DFT results

Q: What does r2SCAN give for NaAu2Ga2 in C2/m?
A: The mass density is 9.25 g/cc, the energy relative to the most stable decomposition products is 0 meV atom⁻¹, the cohesive energy per atom is 3.05 eV/atom and the total DOS at the Fermi energy is 0.24 per eV per atom.

Task: estimate the PET-OMat-S (machine-learned potential) result for the tantalum tungsten nitride TaWN2 in P-6m2.
Answer: E_f -0.69 eV/atom

Task: estimate the r2SCAN+rVV10, from the optical spectrum result for ScTi2PtN in I4/mcm.
Answer: ħω_p (Drude) 2.39 eV

Q: What does PET-OMAD-S (machine-learned potential) give for intermetallic Ca2Pd2Mg in Immm?
A: The G_Hill is 25.89 GPa, the modulus of elasticity (Hill average) is 67.50 GPa, the ν_VRH is 0.303, the isotropic aggregate V_P is 4.381 km s⁻¹, the polycrystalline shear wave velocity is 2.327 km s⁻¹ and the Debye temperature from elastic constants is 276.1 K.

Q: What does r2SCAN+rVV10 give for monoclinic GeP?
A: The volume is 21.4 Å^3/atom.
As measured, it has a volume of 20.75 Å³/atom (90 K, diffraction).

Q: What does SCC-DFTB (tight binding) give for hcp Ag in P6_3/mmc (+1% [1-100] uniaxial strain)?
A: The mean density of states in a window of roughly ±0.2 eV centred on E_F is 0.354 states/eV per atom, the mean magnitude of the group velocity on the Fermi surface is 11.10 10⁵ m/s, the strain energy per atom is 0.325 meV atom⁻¹ and the stress along the uniaxial loading direction (positive for tension) is 0.517 GPa.

Q: What does linear response in PBEsol give for the yttrium zinc germanide YZnGe in P-6m2?
A: The electron-phonon coupling constant is 0.59.

Q: What does r2SCAN give for intermetallic ScMgZr2 in Fm-3m?
A: The mass density is 4.61 g/cc, the cohesive energy per atom is 4.11 eV/atom and the total DOS at the Fermi energy is 1.30 per eV per atom.

Task: estimate the r2SCAN result for intermetallic V2Al in I4/mmm.
Answer: mass density 5.05 g/cc, cohesive energy per atom 4.54 eV/atom and total DOS at the Fermi energy 0.84 per eV per atom

Q: What does MACE-MPA-0 (machine-learned potential) give for CsO3Br in R3m?
A: The volume is 22.4 Å^3/atom.

Q: What does LDA give for the hafnium fluoride HfF2 in I4/mmm?
A: The resistivity–mean free path product in the basal plane is 22.94 10⁻¹⁶ Ω m² and the ρ × λ parallel to the c axis is 5.218 10⁻¹⁶ Ω m².

Q: What does r2SCAN give for the nickel cobalt selenide NiCoSe2 in Cm?
A: The E_f is -0.21 eV/atom.

Task: estimate the PBEsol result for α-Cr.
Answer: mean density of states in a window of roughly ±0.2 eV centred on E_F 0.688 states/eV per atom, mean magnitude of the group velocity on the Fermi surface 5.371 10⁵ m/s, G_Hill 130.6 GPa, modulus of elasticity (Hill average) 339.9 GPa, single-crystal elastic constant C11 533.3 GPa and single-crystal elastic constant C12 160.6 GPa
In experiments on it, the shear modulus is 115 GPa (handbook value), the Young's modulus is 279.1 GPa (293 K), the C11 is 350 GPa (bcc) and the C12 is 67.8 GPa (bcc, single crystal, 298 K).

Task: estimate the LDA result for chalcopyrite LiGaTe2 in I-42d.
Answer: hole effective mass (harmonic mean over directions) 0.323 m0

Task: estimate the PBEsol on HSE06 bands with spin–orbit coupling result for ordered In0.5Ga0.5N in P-4m2 (+1% (110) biaxial strain).
Answer: directionally averaged electron mobility at 300 K 2925 cm2/V·s, electron mobility μ_n (avg. in strained plane, T = 300 K) 2833 cm2/V·s, electron mobility perpendicular to the strained plane at 300 K 3109 cm2/V·s, directionally averaged hole mobility at 300 K 162.6 cm2/V·s, 300 K average hole mobility in the plane of the applied strain 119.4 cm2/V·s and hole mobility μ_h normal to the plane of strain at 300 K 249.2 cm2/V·s

Q: What does PBEsol give for ordered Cd0.2Hg0.2Zn0.6S in R3m?
A: The hole effective mass (harmonic mean over directions) is 0.372 m0.

Task: estimate the r2SCAN result for the manganese iron sulfide MnFeS2 in Pmc2_1.
Answer: mass density 3.60 g/cc, energy relative to the most stable decomposition products 38 meV atom⁻¹ and cohesive energy per atom 4.25 eV/atom

Task: estimate the LDA result for ordered Sc0.5Al0.5N in R3m (+1.6% [1-100] uniaxial strain).
Answer: theoretical E_g (direct) 3.027 eV

Q: What does r2SCAN give for LiB2N2 in C2/m?
A: The mass density is 2.11 g/cc and the cohesive energy per atom is 5.76 eV/atom.

Q: What does r2SCAN+rVV10 give for the calcium niobium nitride CaNb2N4 in Pc?
A: The E_f is -1.26 eV/atom.

Task: estimate the GW (G₀W₀@PBE) result for RbICl2 in R-3m (lattice fixed to that of CsICl2).
Answer: theoretical E_g (direct) 4.782 eV

Q: What does r2SCAN give for ZrGeSi in I4_1/amd?
A: The magnetic moment is 0.00 Bohr magnetons per atom.

Q: What does HSE06 give for MgBe(SO4)2 in P-4?
A: The theoretical band gap E_g is 8.02 eV.

Task: estimate the PBEsol result for the silver bismuth sulfide AgBiS2 in R-3m.
Answer: single-crystal elastic constant C33 87.90 GPa, single-crystal elastic constant C44 17.58 GPa, ν_VRH 0.374, isotropic aggregate V_P 3.738 km s⁻¹, polycrystalline shear wave velocity 1.674 km s⁻¹ and Debye temperature from elastic constants 203.1 K
As measured, AgBiS2 (cation-disordered rock salt cubic, Fm-3m) has a longitudinal speed of sound of 3047 m/s and a transverse speed of sound of 1476 m/s, or 1.476 km/s.

Task: estimate the r2SCAN result for Re2MnNiSi2 in Ama2.
Answer: theoretical band gap E_g 0.00 eV

Q: What does an independent-particle absorption spectrum (r2SCAN+rVV10, shifted to HSE06's gap) give for Li3Au2I5 in C2221 (gap: HSE06, wavelength: 589, thickness: 500)?
A: The theoretical energy of the absorption threshold above the fundamental gap is 0.40 eV, the optical constant n at 589 nm is 2.13 and the double refraction for 589 nm light is 0.087.

Task: estimate the r2SCAN+rVV10 result for chalcopyrite ZnSiP2.
Answer: mass density 3.44 g/cc and cohesive energy per atom 3.79 eV/atom
Measurements on ZnSiP2 (I-42d) find a density of 3.39 g/cm³ (X-ray).

Q: What does r2SCAN give for the calcium palladium phosphide CaPd2P2 in I4/mmm?
A: The mean density of states in a window of roughly ±0.2 eV centred on E_F is 0.354 states/eV per atom.

Task: estimate the SCAN result for hexagonal diamond Si (+3% (0001) biaxial strain).
Answer: strain energy per atom 26.53 meV atom⁻¹ and mean biaxial stress (tension positive) 6.815 GPa

Task: estimate the PBE result for the rubidium lead lutetium fluoride RbPbLuF6 in P-1 (NM calculation).
Answer: mass density 6.61 g/cc and cohesive energy per atom 4.83 eV/atom

Q: What does PW91 give for intermetallic RuNi in P4/mmm?
A: The ρ × λ parallel to the c axis is 4.444 10⁻¹⁶ Ω m².

Task: estimate the WC result for half-Heusler ScNiSb (-2.4% [001] uniaxial strain).
Answer: strain energy per atom 6.908 meV atom⁻¹ and stress along the uniaxial loading direction (positive for tension) -4.843 GPa